{"compound": "ZnK4P2", "space_group": "R-3m", "method": "GGA-PBEsol", "V/N [Å³/atom]": 33.3, "lab value": "volume = 34.53 Å³/atom (diffraction)"}
{"compound": "Y2MgSe4", "space_group": "Fd-3m", "method": "r2SCAN+rVV10", "V/N [Å³/atom]": 27.8}
{"compound": "ordered Sn0.5Ge0.5S", "space_group": "Pmc2_1", "method": "HSE", "V/N [Å³/atom]": 23.3}
{"compound": "IrSr2H5", "space_group": "I4mm", "method": "r²SCAN", "V/N [Å³/atom]": 13.9}
{"compound": "Ni3Co3Pt2", "space_group": "C2/m", "method": "EAM (force field)", "V/N [Å³/atom]": 11.7}
{"compound": "Fe3F8", "space_group": "P-1", "method": "r2SCAN+U", "V/N [Å³/atom]": 13.0}
{"compound": "NiCoSi4", "space_group": "P4/mmm", "method": "GGA-PBEsol", "V/N [Å³/atom]": 12.6}
{"compound": "Pt2Li5H12", "space_group": "R-3m", "method": "r²SCAN", "V/N [Å³/atom]": 10.5}
{"compound": "CoVH", "space_group": "Pmma", "method": "r²SCAN", "V/N [Å³/atom]": 8.6}
{"compound": "Al7Ti6", "space_group": "R-3m", "method": "r²SCAN", "V/N [Å³/atom]": 16.1}
{"compound": "beta-Li3Sb", "system": "at 1.5 GPa", "method": "PET-OMAD-S (machine-learned potential)", "V/N [Å³/atom]": 16.3, "lab value": "Li3Sb (Fm-3m) at ambient pressure: volume = 17.64 Å³/atom (diffraction)"}
{"compound": "ordered Cd0.5Zn0.5Se", "space_group": "P-4m2", "method": "PBE+D3(BJ)", "V/N [Å³/atom]": 25.3}
{"compound": "HgLu3N", "space_group": "Pm-3m", "method": "r²SCAN", "V/N [Å³/atom]": 19.9}
{"compound": "α-Sn", "space_group": "Fd-3m", "system": "at 2 GPa", "method": "r2SCAN+rVV10", "V/N [Å³/atom]": 33.5, "lab value": "Sn (Fd-3m) at ambient pressure: volume = 34.19 Å³/atom (diffraction)"}
{"compound": "K4Pt3", "space_group": "R-3m", "method": "r2SCAN+rVV10", "V/N [Å³/atom]": 31.4}
{"compound": "Li7B2", "space_group": "Cmmm", "method": "r²SCAN", "V/N [Å³/atom]": 16.3}
{"compound": "NiCa2LiN2", "space_group": "Pmmm", "method": "r2SCAN+rVV10", "V/N [Å³/atom]": 15.0}
{"compound": "Ga2Mg", "space_group": "Fd-3m", "method": "r²SCAN", "V/N [Å³/atom]": 18.4, "lab value": "Ga2Mg (P63/mmc): volume = 19.01 Å³/atom (diffraction)"}
{"compound": "MnKSb", "space_group": "Cmcm", "method": "r2SCAN+rVV10", "V/N [Å³/atom]": 28.4, "lab value": "MnKSb (P4/nmm): volume = 29.00 Å³/atom (diffraction)"}
{"compound": "ordered ZnS0.5Te0.5", "space_group": "R3m", "method": "Stillinger-Weber (force field)", "V/N [Å³/atom]": 24.3}
{"compound": "Bi2ThO4Te", "space_group": "P4/mmm", "method": "r²SCAN", "V/N [Å³/atom]": 18.3}
{"compound": "SnGa2Co6Mn3", "space_group": "P-3m1", "system": "-1.2% uniaxial strain along [0001]", "method": "CHGNet 0.3.0 (machine-learned potential)", "V/N [Å³/atom]": 12.2}
{"compound": "AlLi5B4", "space_group": "R-3m", "method": "r²SCAN", "V/N [Å³/atom]": 13.3}
{"compound": "PbFCl-type BiOBr", "method": "r2SCAN+D3(BJ)", "V/N [Å³/atom]": 21.0, "lab value": "volume = 20.64 Å³/atom (diffraction)"}
{"compound": "Pb2CuGe2O7", "space_group": "C2/c", "method": "r²SCAN", "V/N [Å³/atom]": 15.9}
{"compound": "TaLi2SbO6", "space_group": "Pnn2", "method": "r²SCAN", "V/N [Å³/atom]": 11.1}
{"compound": "sinoite (Si2N2O)", "system": "at 8 GPa", "method": "GGA-PBEsol", "V/N [Å³/atom]": 11.1, "lab value": "Si2N2O (Cmc21) at ambient pressure: volume = 11.82 Å³/atom (diffraction)"}
{"compound": "Ni3Ca2Si5", "space_group": "Ibam", "method": "r²SCAN", "V/N [Å³/atom]": 15.1}
{"compound": "PbAuMg", "space_group": "F-43m", "method": "r²SCAN", "V/N [Å³/atom]": 24.0}
{"compound": "Be2Co3Nb3P", "space_group": "P-62m", "method": "r²SCAN", "V/N [Å³/atom]": 12.2}
{"compound": "SnAu2Na2", "space_group": "R-3m", "method": "GGA-PBEsol", "V/N [Å³/atom]": 20.1}
{"compound": "GaCuBr2Cl2", "space_group": "C2", "method": "r2SCAN+D4", "V/N [Å³/atom]": 26.4}